Computed values

When NO2 (Im-3) is measured, the volume is 12.94 Å³/atom (100 K, diffraction).
Task: estimate the r2SCAN+D3(BJ) result for cubic NO2 (remark: doubtful).
Answer: mean atomic volume 12.7 A^3/atom

Task: estimate the r2SCAN meta-GGA result for Eu3Dy2Si3 (space group P4/mbm).
Answer: mean atomic volume 26.3 A^3/atom

Task: estimate the r2SCAN meta-GGA result for the Y-Mg-Ag-Al compound Y3Mg3AgAl2 (space group P-62m, hexagonal).
Answer: mean atomic volume 23.6 A^3/atom

Task: estimate the SevenNet-l3i5 (machine-learned potential) result for Sc3As2Se (space group P-3m1, trigonal).
Answer: mean atomic volume 20.9 A^3/atom

Q: What does DFT (PBEsol) give for Ir2Ga3 (space group P-3m1)?
A: The mean atomic volume is 15.6 A^3/atom.

Task: estimate the r2SCAN meta-GGA result for BiIr2O6 (bismuth iridium oxide) (space group P-31m, trigonal).
Answer: mean atomic volume 12.8 A^3/atom

Task: estimate the r2SCAN meta-GGA result for SnPbCd8Se2Te8 (space group Cmmm, orthorhombic).
Answer: mean atomic volume 28.1 A^3/atom

Q: What does r2SCAN meta-GGA give for Sr2La2MgTi3O12 (space group P1, triclinic)?
A: The mean atomic volume is 12.1 A^3/atom.

Q: What does r2SCAN meta-GGA give for the Ba-Au-Zn compound BaAuZn3 (space group I4mm, tetragonal)?
A: The mean atomic volume is 22.2 A^3/atom.

Task: estimate the r2SCAN meta-GGA result for the Cr-Rh-Pt-Pd compound CrRhPtPd (space group P4mm, tetragonal).
Answer: mean atomic volume 14.2 A^3/atom

Task: estimate the r2SCAN meta-GGA result for YPSe (space group Pnma, orthorhombic).
Answer: mean atomic volume 21.2 A^3/atom

Q: What does r2SCAN+U give for HfV2MoO6 (hafnium vanadium molybdenum oxide) (space group R3, rhombohedral)?
A: The mean atomic volume is 11.4 A^3/atom.

Task: estimate the DFT-LDA result for the Ni-Al compound NiAl2 (space group Fm-3m, cubic).
Answer: mean atomic volume 14.5 A^3/atom

Task: estimate the HISS result for the Ti-Mo-Ni compound Ti5Mo4Ni (space group P4/mmm, tetragonal).
Answer: mean atomic volume 15.1 A^3/atom

Q: What does r2SCAN meta-GGA give for the Nb-Mn-Rh compound NbMn2Rh3 (space group Cmmm, orthorhombic)?
A: The mean atomic volume is 14.8 A^3/atom.

Task: estimate the DFT (PBEsol) result for the Pt-Pd-Ag-Al compound PtPdAgAl (space group P4mm, tetragonal).
Answer: mean atomic volume 14.8 A^3/atom